Computed values

crystal & symmetry & case & functional & average volume per atom [Å³ per atom] & experimental value \\
\hline
Sc2ZrGa & Pmmm & - & r²SCAN & 21.0 & - \\
chalcopyrite CdSnAs2 & I-42d & -1.5% biaxial strain in the (100) plane & GGA-PBEsol & 27.6 & - \\
VNiB & Cmcm, No. 63 & - & r²SCAN & 9.5 & - \\
V2GaN & P63/mmc & - & GGA-PBEsol & 11.4 & - \\
WCl$_{4}$ & C2/m, No. 12 & - & PBE+U & 31.6 & - \\
BaPbRuGe$_{2}$ & I4mm, No. 107 & - & HSE & 23.6 & - \\
WO$_{2}$ & Fm$\bar{3}$m, No. 225 & - & DFT-LDA & 9.4 & WO2 (P21/c): volume 11.09 Å³/atom (diffraction) \\
Ti$_{5}$Pt$_{6}$Zn & Immm, No. 71 & - & r²SCAN & 15.2 & - \\
CeSb & P4/mmm, No. 123 & - & r2SCAN+rVV10 & 28.8 & - \\
TaNb$_{2}$ & Cmcm, No. 63 & - & PET-OMAD-S (machine-learned potential) & 17.6 & - \\
PbZn$_{3}$S$_{2}$Se$_{2}$ & Pm, No. 6 & - & DFT-LDA & 22.8 & - \\
FrYTe$_{2}$ & P6$_{3}$/mmc, No. 194 & - & optB86b-vdW & 39.3 & - \\
rock-salt HoP & - & - & r²SCAN & 22.4 & volume 22.19 Å³/atom (diffraction) \\
PmGd$_{2}$N$_{3}$ & P$\bar{3}$m1, No. 164 & - & r²SCAN & 15.8 & - \\
Sr$_{3}$In$_{2}$SnGe & Imm2, No. 44 & - & SevenNet-l3i5 (machine-learned potential) & 33.0 & - \\
ScRhIn & Pnma, No. 62 & - & r²SCAN & 19.2 & - \\
AlN & Pm$\bar{3}$n, No. 223 & - & r²SCAN & 12.6 & AlN (P63mc): volume 10.43 Å³/atom (diffraction) \\
Li$_{2}$TeBr$_{4}$I$_{2}$ & I4/m, No. 87 & - & HSE & 37.1 & - \\
Cr$_{3}$Se$_{4}$ & P$\bar{1}$, No. 2 & +3% biaxial strain in the (001) plane & GGA-PBEsol & 18.4 & - \\
LiPuSe$_{2}$ & R$\bar{3}$m, No. 166 & - & r²SCAN & 24.5 & - \\
Sr$_{2}$HfS$_{4}$ & Pbam, No. 55 & -1% uniaxial strain along [010] & r²SCAN & 24.9 & - \\
TaNbRhIr & I$\bar{4}$m2, No. 119 & - & r²SCAN & 15.7 & - \\
Co$_{2}$NiCu & I$\bar{4}$m2, No. 119 & - & MACE-MPA-0 (machine-learned potential) & 11.2 & - \\
C$_{3}$S$_{2}$ & Cmce, No. 64 & - & r2SCAN+D3(BJ) & 20.7 & - \\